Computed values

- AgCd2InSe4 in I-42m, Zn substituting for Ag, 1 in 4: HSE energy of substitution 0.18 eV
- hexagonal boron nitride, tin diffusing interstitially, neutral, unpaired electrons: 2: HSE Em in the (0 0 1) plane 0.00 eV
- trigonal CsPu(AsO4)2 in P-3, #147: r2SCAN+U magnitude of the Pu spin magnetic moment with spin-orbit coupling 2.62 μB, total spin magnetic moment with spin-orbit coupling 2.85 μB per formula unit
- BaSr2CaIn4 in R-3m: r²SCAN shear modulus 16.0 GPa, elastic modulus (E) 40.7 GPa, ν 0.27, theoretical density 5.03 g cm⁻³, bulk modulus −V(∂P/∂V) 29.5 GPa, AU 1.6
- ScRh3 in Pm-3m: GGA-PBEsol lattice parameter along the a axis 3.872 Å; vs experiment: a = 3.9 Å (diffraction)
- rhombohedral La4Ag2InAl in R-3m, #166: r²SCAN volume magnetization μ0M 0.034 T, spin polarization at the Fermi level 30 %
- orthorhombic silicon carbide in Cmmm, #65, pressurized to 6 GPa: r2SCAN+D3(BJ) (remark: doubtful: the k-mesh, or the interpolation on it, may be too coarse; without LO-TO splitting) top zone-centre optical mode 1473 cm⁻¹; vs experiment: SiC (3C (zinc blende), F-43m) at ambient pressure: highest zone-centre phonon 797.5 cm⁻¹ (292 K, FTIR reflectance)
- HgInF6 in P-1: r²SCAN ΔE_hull 77 meV/atom, cohesive energy (E_coh) 2.98 eV/atom, theoretical density 5.99 g cm⁻³, formation energy E_f calculated with spin–orbit coupling (SOC) -1.966 eV/atom
- tetragonal Er3Co2Zn in P4/mmm, #123: PBEsol+DMFT largest long-lived d-shell local moment in the paramagnetic state 0.354 μB, maximum short-time (τ = 0) d-shell moment 1.475 μB, quasiparticle mass renormalization 1.625
- Cs3Y3ThTe8 in R-3m: r2SCAN+rVV10 zz component of the Cs electric-field-gradient tensor in its principal axis system -8.96 ×10²¹ V/m², (Vxx − Vyy)/Vzz at the Cs site 0.59, magnitude of the Cs quadrupole coupling constant 0.743 MHz, highest NQR transition frequency for Cs 0.153 MHz, zz component of the Y electric-field-gradient tensor in its principal axis system -0.26 ×10²¹ V/m², (Vxx − Vyy)/Vzz at the Y site 0.86
- zinc blende indium phosphide, complex formed by a sulfur atom occupying a phosphorus lattice site and a tin atom occupying an indium lattice site: r²SCAN (2+/0) defect level above the top of the valence band 0.85 eV
- monoclinic Y2ScHfN4 in P2/m, #10: r²SCAN mean atomic volume 12.9 A^3/atom
- P-43m Cu3VS4(100) on P42/nmc ZrO2(001): r2SCAN+rVV10 closest atomic contact across the interface 1.99 Å
- tetragonal Ba2CdS2F2 (110) in P4_2/nmc, #137: r²SCAN surface energy 0.55 J m-2
- orthorhombic GdScS3 in Pnma, #62: r2SCAN shifted to the HSE06 gap direct absorption edge (α = 1 μm⁻¹) 3.05 eV, computed onset energy in excess of the band gap Eg 0.26 eV, direct absorption edge (α = 10 μm⁻¹) 3.36 eV, 589 nm absorption coefficient due to k-conserving transitions 0.00 per μm, ideal solar cell efficiency for a 0.5 μm thick absorber with direct absorption only 4.0 %
- rhombohedral ordered KBr0.5Cl0.5 in R-3m, #166: r2SCAN+rVV10 mean atoms-in-molecules (AIM) charge on K 0.84 e, mean atoms-in-molecules (AIM) charge on Br -0.83 e, mean atoms-in-molecules (AIM) charge on Cl -0.85 e